Computed values

Compound; Symmetry; System; Method; Remark; Result; lab value
WMoN2; P3m1; -; PET-OMat-S (machine-learned potential); -; wavenumber of the lowest-lying optical phonon at the Brillouin zone centre (negative if imaginary) 84.39 cm⁻¹; -
fluorite-type PtGa2; Fm-3m; +2.25% shear strain between [110] and [001]; r2SCAN; -; wavenumber of the lowest-lying optical phonon at the Brillouin zone centre (negative if imaginary) 163.9 cm⁻¹; -
NiSi2 (nickel disilicide); Fm-3m; -; PBEsol; -; "wavenumber of the lowest-lying optical phonon at the Brillouin zone centre (negative if imaginary) 310.0 cm⁻¹; EPC constant λ 0.271; electronic mean free path ℓ at room temperature 13.35 nm"; -
MoSi2-type Ti2Pd; I4/mmm; -; MEAM (force field); doubtful: it relaxed to a cell whose proportions differ from the given one's by over 8%; wavenumber of the lowest-lying optical phonon at the Brillouin zone centre (negative if imaginary) 188.4 cm⁻¹; -
AgSn; P-3m1; on the lattice of AgAl; LDA; -; wavenumber of the lowest-lying optical phonon at the Brillouin zone centre (negative if imaginary) 52.47 cm⁻¹; -
hexagonal InGaO3; -; -1.6% uniaxial strain along [0001]; PET-OMat-S (machine-learned potential); -; "wavenumber of the lowest-lying optical phonon at the Brillouin zone centre (negative if imaginary) 82.69 cm⁻¹; average lattice thermal conductivity at room temperature 16.81 W/(m K); κph(300 K) perpendicular to the c axis 17.27 W/(m K); lattice thermal conductivity κL along c at room temperature 15.91 W/(m K); Tr(κL)/3 at room temperature with zero isotopic mass variance 16.88 W/(m K)"; -
SrGa4; I4/mmm; -; MACE-MPA-0 (machine-learned potential); -; wavenumber of the lowest-lying optical phonon at the Brillouin zone centre (negative if imaginary) 32.50 cm⁻¹; -
Na2HgO2; I4/mmm; +0.8% biaxial strain in the (001) plane; PBE; -; "wavenumber of the lowest-lying optical phonon at the Brillouin zone centre (negative if imaginary) 106.6 cm⁻¹; direction-averaged optical dielectric constant 3.579; orientationally averaged refractive index in the long-wavelength limit 1.892"; -
HfTiC2; P4/nmm; -; PBEsol; -; "wavenumber of the lowest-lying optical phonon at the Brillouin zone centre (negative if imaginary) 127.3 cm⁻¹; phonon contribution to the basal-plane electrical resistivity at room temperature 21.79 micro-ohm cm; phonon-induced electrical resistivity in the c direction at room temperature 18.00 micro-ohm cm; EPC constant λ 0.205; electronic mean free path ℓ at room temperature 17.56 nm"; -
fluorite-type SrCl2; Fm-3m; -1% biaxial strain in the (110) plane; PBEsol; -; "wavenumber of the lowest-lying optical phonon at the Brillouin zone centre (negative if imaginary) 140.3 cm⁻¹; average lattice thermal conductivity at room temperature 3.002 W/(m K); Tr(κL)/3 at room temperature with zero isotopic mass variance 3.026 W/(m K)"; unstrained SrCl2 (Fm-3m): thermal conductivity = 2.3 W/(m K) (300 K)
SnSi5C2Ge4; Pm; -; PET-OMAD-S (machine-learned potential); -; wavenumber of the lowest-lying optical phonon at the Brillouin zone centre (negative if imaginary) 48.65 cm⁻¹; -
hcp elemental cadmium; -; +1.6% uniaxial strain along [0001]; r2SCAN; -; "wavenumber of the lowest-lying optical phonon at the Brillouin zone centre (negative if imaginary) 33.31 cm⁻¹; phonon contribution to the basal-plane electrical resistivity at room temperature 16.02 micro-ohm cm; phonon-induced electrical resistivity in the c direction at room temperature 28.24 micro-ohm cm; EPC constant λ 1.143; electronic mean free path ℓ at room temperature 7.057 nm"; "unstrained Cd (P63/mmc): resistivity = 6.8 μΩ cm (in the basal plane, 298 K); unstrained Cd (hcp, P63/mmc): electron–phonon coupling constant = 0.38; unstrained Cd (hexagonal, P63/mmc): resistivity = 7.79 μΩ cm (single crystal, along c, 273 K)"
rock-salt TiN; Fm-3m; -3.6% uniaxial strain along [110]; MEAM (force field); -; wavenumber of the lowest-lying optical phonon at the Brillouin zone centre (negative if imaginary) 516.7 cm⁻¹; -
LaScO3 (lanthanum scandium oxide); P-6m2; at 6 GPa; PBEsol; -; "wavenumber of the lowest-lying optical phonon at the Brillouin zone centre (negative if imaginary) 108.5 cm⁻¹; average lattice thermal conductivity at room temperature 9.461 W/(m K); κph(300 K) perpendicular to the c axis 7.346 W/(m K); lattice thermal conductivity κL along c at room temperature 13.69 W/(m K); Tr(κL)/3 at room temperature with zero isotopic mass variance 9.464 W/(m K)"; -
Sc2C; P-3m1; -; PET-OMAD-S (machine-learned potential); -; wavenumber of the lowest-lying optical phonon at the Brillouin zone centre (negative if imaginary) 202.0 cm⁻¹; -
B2 cobalt monoaluminide; -; +2.25% uniaxial strain along [110]; EAM (force field); -; wavenumber of the lowest-lying optical phonon at the Brillouin zone centre (negative if imaginary) 340.5 cm⁻¹; -
Zn6SSe5; P3m1; -; AM05; -; wavenumber of the lowest-lying optical phonon at the Brillouin zone centre (negative if imaginary) 33.53 cm⁻¹; -
NaTlSe2; R-3m; -; MACE-MPA-0+D3(BJ) (machine-learned potential); -; wavenumber of the lowest-lying optical phonon at the Brillouin zone centre (negative if imaginary) 68.09 cm⁻¹; -
ScAlP2; P3m1; -; PBEsol; -; "wavenumber of the lowest-lying optical phonon at the Brillouin zone centre (negative if imaginary) 66.89 cm⁻¹; average lattice thermal conductivity at room temperature 8.037 W/(m K); κph(300 K) perpendicular to the c axis 9.492 W/(m K); lattice thermal conductivity κL along c at room temperature 5.126 W/(m K); Tr(κL)/3 at room temperature with zero isotopic mass variance 8.037 W/(m K)"; -
hexagonal hafnium diboride; -; at 10 GPa; PET-MAD-S 1.6 (machine-learned potential); -; wavenumber of the lowest-lying optical phonon at the Brillouin zone centre (negative if imaginary) 466.2 cm⁻¹; -
MgZn2S3; I-4m2; -; PBEsol; -; "wavenumber of the lowest-lying optical phonon at the Brillouin zone centre (negative if imaginary) 82.66 cm⁻¹; average lattice thermal conductivity at room temperature 15.80 W/(m K); κph(300 K) perpendicular to the c axis 17.44 W/(m K); Tr(κL)/3 at room temperature with zero isotopic mass variance 16.40 W/(m K)"; -
L12 TiPd3; Pm-3m; on the lattice of TiZn3; PBEsol; -; "wavenumber of the lowest-lying optical phonon at the Brillouin zone centre (negative if imaginary) 147.0 cm⁻¹; electronic mean free path ℓ at room temperature 45.09 nm"; -
Hf2NbC2N; P3m1; -; PET-OMAD-S (machine-learned potential); -; wavenumber of the lowest-lying optical phonon at the Brillouin zone centre (negative if imaginary) 111.1 cm⁻¹; -
layered LiRhO2; R-3m; -; PBEsol; -; "wavenumber of the lowest-lying optical phonon at the Brillouin zone centre (negative if imaginary) 147.8 cm⁻¹; direction-averaged optical dielectric constant 7.447; orientationally averaged refractive index in the long-wavelength limit 2.729"; -